{"formula": "triclinic Y2CuGe4O12", "sg": "P-1", "case": "T = 600 K", "xc": "r2SCAN", "lattice thermal conductivity [W/(m K)]": 2.2, "isotopically pure lattice thermal conductivity [W/(m K)]": 2.2, "lattice thermal conductivity in 100 nm grains [W/(m K)]": 1.9, "lattice thermal diffusivity [mm²/s]": 0.77, "isochoric heat capacity [MJ/(m³ K)]": 2.85, "heat capacity weighted anharmonic linewidth percent of frequency": 4.9}
{"formula": "monoclinic InGa3N4", "sg": "Cm", "case": "T = 300 K", "xc": "r2SCAN", "lattice thermal conductivity (a) [W/(m K)]": 70, "lattice thermal conductivity (b) [W/(m K)]": 94, "lattice thermal conductivity (c) [W/(m K)]": 76, "experiment": "In0.25Ga0.75N (alloy, P63mc): thermal conductivity 2.8 W/(m K) (film, 608 nm, 295 K, time-domain thermoreflectance)"}
{"formula": "tetragonal Mg2GeSe4", "sg": "I-42m", "case": "T = 300 K", "xc": "r2SCAN+rVV10", "lattice thermal conductivity (a) [W/(m K)]": 3.4, "lattice thermal conductivity (b) [W/(m K)]": 3.4, "lattice thermal conductivity (c) [W/(m K)]": 5.1}
{"formula": "orthorhombic Ca2CdSb2", "sg": "Pnma", "case": "T = 300 K", "xc": "r2SCAN+rVV10", "lattice thermal conductivity [W/(m K)]": 0.71, "isotopically pure lattice thermal conductivity [W/(m K)]": 0.72, "lattice thermal conductivity in 100 nm grains [W/(m K)]": 0.60, "lattice thermal diffusivity [mm²/s]": 0.52, "isochoric heat capacity [MJ/(m³ K)]": 1.37, "heat capacity weighted anharmonic linewidth percent of frequency": 5.5}
{"formula": "tetragonal CdBeSe2", "sg": "I-42d", "case": "T = 300 K", "xc": "r2SCAN", "lattice thermal conductivity [W/(m K)]": 7.2, "isotopically pure lattice thermal conductivity [W/(m K)]": 7.4, "lattice thermal conductivity in 100 nm grains [W/(m K)]": 3.1, "lattice thermal diffusivity [mm²/s]": 4.3, "isochoric heat capacity [MJ/(m³ K)]": 1.66, "heat capacity weighted anharmonic linewidth percent of frequency": 0.92}
{"formula": "cubic Ga8SbAs7", "sg": "F-43m", "case": "T = 300 K", "xc": "r2SCAN", "lattice thermal conductivity [W/(m K)]": 28, "isotopically pure lattice thermal conductivity [W/(m K)]": 28, "lattice thermal conductivity in 100 nm grains [W/(m K)]": 11, "lattice thermal diffusivity [mm²/s]": 17, "isochoric heat capacity [MJ/(m³ K)]": 1.65, "heat capacity weighted anharmonic linewidth percent of frequency": 0.50}
{"formula": "trigonal InSiTe3", "sg": "P-31m", "case": "T = 300 K", "xc": "r2SCAN+rVV10", "lattice thermal conductivity [W/(m K)]": 1.9, "isotopically pure lattice thermal conductivity [W/(m K)]": 1.9, "lattice thermal conductivity in 100 nm grains [W/(m K)]": 1.3, "lattice thermal diffusivity [mm²/s]": 1.5, "isochoric heat capacity [MJ/(m³ K)]": 1.25, "heat capacity weighted anharmonic linewidth percent of frequency": 2.3, "experiment": "InSiTe3 (P-3): thermal conductivity 0.75 W/(m K) (polycrystal, 95% dense, 295 K, laser flash)"}
{"formula": "alpha-Sn", "sg": "Fd-3m", "case": "at 600 K", "xc": "r2SCAN", "lattice thermal conductivity [W/(m K)]": 9.9, "isotopically pure lattice thermal conductivity [W/(m K)]": 10, "lattice thermal conductivity in 100 nm grains [W/(m K)]": 4.0, "lattice thermal diffusivity [mm²/s]": 8.5, "isochoric heat capacity [MJ/(m³ K)]": 1.16, "heat capacity weighted anharmonic linewidth percent of frequency": 1.8}